We ran r²SCAN on Sc6SiAs2S3 [C2/m] and found that its shear modulus is 64.2 GPa, its Young's modulus is 157 GPa, its Poisson ratio is 0.22, its density is 3.92 g/cm³, its hydrostatic bulk modulus is 93.1 GPa and its universal anisotropy index is 0.33. When dysprosium dihydride [Fm-3m] is calculated with r²SCAN, the volume is 12 Å³ per atom. As measured, it has a volume of 11.72 Å³/atom (diffraction). We ran r²SCAN on the Ca-Cu-Ga compound Ca2Cu4Ga3 [Cmce] and found that its field gradient Vzz (Ca) is 1.17 ×10²¹ V/m², its field gradient's asymmetry (Ca) is 0.57, its quadrupole coupling size (Ca) is 1.16 MHz and its highest NQR line (Ca) is 0.239 MHz. When Ba2PbScTi2O9 [P-3m1] is calculated with HSE06, the lowest optical phonon at the zone centre (negative if imaginary) is -80.73 cm⁻¹. When InAl2P2N [Imm2] is calculated with PBEsol, the hole mass (harmonic mean over directions) is 0.504 m_e, the shear modulus (Hill average) is 48.95 GPa, the Young's modulus (Hill average) is 126.2 GPa, the Poisson's ratio (Hill average) is 0.289 and the Vickers hardness (empirical estimate) is 7.392 GPa. When a neutral vacancy on the As sublattice in Ba2ZnAsSb [P21/m] (30 atoms per supercell, pure elements as reference) is calculated with PBEsol (remark: doubtful: it relaxed to a cell whose proportions differ from the given one's by over 8%), the formation energy is 2.1 eV. We ran r²SCAN+rVV10 with HSE06 band edges on a R-3m Sb2Te3(0001)/R-3m UO2F2(0001) stack and found that its valence offset (film less substrate) is 3.48 eV and its conduction offset (film less substrate) is -0.620 eV. We ran r²SCAN on SrCaGe (strontium calcium germanide) [Pnma] and found that its shear modulus is 24 GPa and its Young's modulus is 60 GPa. We ran r²SCAN on the Ca-Ir-Sn compound CaIrSn2 [Cmcm] and found that its states at Fermi level with spin-orbit coupling is 0.37 per eV per atom. We ran HSE06 on a pair made of a Ga-on-Sb antisite defect and Si substituting for Sb in zinc blende gallium(III) antimonide (remark: Ga_Sb(-1) may not be converged) and found that its binding energy (positive if they attract) (Ga_Sb(-1) + Si_Sb(-1) → Ga_Sb–Si_Sb(-2)) is -0.26 eV. When the Sr-Pd-Bi compound SrPdBi2 [P4/nmm] is calculated with r²SCAN+rVV10, the plasma frequency is 5.05 eV, the rms Fermi velocity is 7.16 ×10⁵ m/s, the resistivity times mean free path is 15.9 ×10⁻¹⁶ Ω m², the lowest plasma frequency is 1.84 eV, the highest plasma frequency is 6.05 eV and the resistivity times mean free path along best axis is 11.5 ×10⁻¹⁶ Ω m². When Ni2SbTe2 [P63/mmc] is calculated with PBEsol + spin-orbit coupling, the highest phonon energy is 28 meV. When Ta substituting for Ga (site 2 of 2) in 3R-gallium monoselenide (sublattice concentration 1/14) is calculated with r²SCAN+D3(BJ), the lattice constant a is 3.776 Å, the lattice constant c is 24.03 Å, the mean distance from the doped site to its 4 nearest neighbours is 2.529 Å and the change in volume per atom is 0.810 %. When the La-Al-Sn compound LaAlSn2 [P4/mmm] is calculated with r²SCAN, the shear modulus is 33.6 GPa, the Young's modulus is 85.1 GPa, the Poisson ratio is 0.27, the density is 6.49 g/cm³, the hydrostatic bulk modulus is 60.7 GPa and the universal anisotropy index is 0.34. When a film of F-43m BP(110) on Pm-3m PbTiO3(110) is calculated with r²SCAN+rVV10, the shortest distance across is 1.42 Å and the interface dipole is 2.06 eV. When the Fe-Co-Ir compound FeCo2Ir [Fm-3m] is calculated with r²SCAN, the absorption of a small sphere in water (400 to 700 nm) is 12 μm²/μm³ and the absorption of a small sphere in water (700 to 1350 nm) is 5.2 μm²/μm³. When Mn substituting for Si in alpha-trisilicon tetranitride (6c lattice site at (0.08, 0.51, 0) in reduced coordinates) is calculated with r²SCAN with HSE06 band edges (remark: further charges may be stable), the unpaired electrons (charge +1) is 2, the unpaired electrons (charge 0) is 3, the unpaired electrons (charge -1) is 4 and the unpaired electrons (charge -2) is 5. When Sn2TiTe6 (tin titanium telluride) [P-3m1] is calculated with r²SCAN+D3(BJ), the density of states within about 0.2 eV of the Fermi level is 0.380 states/eV per atom. We ran r²SCAN on amorphous Cu51La49 (remark: a learned potential made the glass; not converged) and found that its thermopower at 300 K is 1.1 μV/K. We ran PBEsol on rubidium cadmium trichloride [P63/mmc] (biaxially strained by -0.75% in the (10-10) plane) and found that its volume is 28 Å³ per atom. As measured, unstrained RbCdCl3 (Pnma) has a volume of 26.90 Å³/atom (diffraction). When Si substituting for P in ADP (H6PNO4) [I-42d] (sublattice concentration 1/4) is calculated with DD-RSH-CAM (remark: doubtful: the cell's symmetry or starting geometry may have kept it from a lower structure), the largest spin moment on one atom is 0.263 μB. When YAs2O4Cl [P4212] is calculated with r²SCAN shifted to the HSE06 gap, the refractive index at long wavelengths is 2.09, the electronic permittivity is 4.36, the refractive index at 589 nm is 2.15, the birefringence at long wavelengths is 0.063, the birefringence at 589 nm is 0.072 and the Abbe number is 25. When a pair made of Ba substituting for Hf and interstitial Li in monoclinic hafnium(IV) oxide is calculated with r²SCAN (remark: at or just beyond a band edge in HSE06), the transition level above valence band (-1/-3) is 4.85 eV. When Sr4Pd5PtP6 (strontium palladium platinum phosphide) [Immm] is calculated with r²SCAN, the permittivity at 633 nm (ε1) is 2.0 and the permittivity at 633 nm (ε2) is 10. When the Ba-Ag-Au compound Ba8Ag2Au3 [Cmmm] is calculated with r²SCAN, the width of hyperbolic range is 0.00 eV and the mean interband ε2 from 800 to 2500 nm is 28. When LaYFe2CSi2 [Cm] (-1.2% uniaxial strain along [010]) is calculated with r²SCAN+SOC, the density of states within about 0.2 eV of the Fermi level is 0.415 states/eV per atom. We ran MS1 on C6H3F3 [C2/c] (at 3 GPa) and found that its computed smallest direct gap is 4.713 eV. We ran r²SCAN on BaCuAuGe2 (barium copper gold germanide) [I-4m2] and found that its plasma frequency is 5.18 eV, its rms Fermi velocity is 7.93 ×10⁵ m/s, its resistivity times mean free path is 14.9 ×10⁻¹⁶ Ω m², its lowest plasma frequency is 4.85 eV, its highest plasma frequency is 5.80 eV and its resistivity times mean free path along best axis is 13.2 ×10⁻¹⁶ Ω m². We ran HSE06 on Sn substituting for Sb in stibiocolumbite (NbSbO4) and found that its transition level above valence band (+1/-1) is 1.48 eV and its transition level below conduction band (+1/-1) is 2.25 eV. When FrAm(SeO4)2 [P-1] is calculated with r²SCAN shifted to the HSE06 gap, the refractive index at 589 nm (at 9° from a) is 1.62, the refractive index at 589 nm (at 35° from b) is 1.63 and the refractive index at 589 nm (at 19° from c) is 1.64. We ran r²SCAN on SrNi5Sb2 (strontium nickel antimonide) [Immm] and found that its width of hyperbolic range is 0.00 eV and its mean interband ε2 from 800 to 2500 nm is 39. When Ca2FeAl2Si3O13 [P21/m] is calculated with r²SCAN+U, the net magnetic moment is 0.0 μB per atom.